## 3R-WSe2
rVV10 results
V/N: 21 Å3/atom
observed: WSe2 (P63/mmc): volume = 20.15 Å³/atom (diffraction)

## ScZrRu (space group Ima2)
r2SCAN results
V/N: 20 Å3/atom

## Sc2C (space group P-3m1), (0001) in-plane biaxial strain of -2.25%
r2SCAN+rVV10 results
V/N: 17 Å3/atom

## C10H20O2 (space group P21)
r2SCAN+rVV10 results
V/N: 8 Å3/atom

## Zr4CdGa (space group I422), uniaxially strained by +1% along [110]
HSEsol+SOC results
V/N: 21 Å3/atom

## stannite Ag2ZnSiS4
r2SCAN results
V/N: 21 Å3/atom

## TlNpSn2Cl8 (space group P-1)
r2SCAN+rVV10 results
V/N: 31 Å3/atom

## ZrNbN3 (space group R3c)
r2SCAN results
V/N: 12 Å3/atom

## CoRhZrTe6 (space group P-3m1)
r2SCAN+rVV10 results
V/N: 26 Å3/atom

## Mg2Cd3S5 (space group I-4m2)
r2SCAN+D4 results
V/N: 24 Å3/atom

## Ti5Al2C3 (space group R-3m), uniaxially strained by +1% along [11-20]
PBEsol results
V/N: 13 Å3/atom

## C13H19NO5 (space group P21)
r2SCAN+rVV10 results
V/N: 8 Å3/atom

## rhombohedral CrBr3
r2SCAN+U+rVV10 results
V/N: 27 Å3/atom
observed: volume = 25.74 Å³/atom (diffraction)

## Sc5Rh2Al4 (space group Pbam)
r2SCAN results
V/N: 19 Å3/atom

## CrV2O7 (space group Pa-3)
r2SCAN+U results
V/N: 15 Å3/atom

## CaAgBi (space group Pnma)
r2SCAN+rVV10 results
V/N: 26 Å3/atom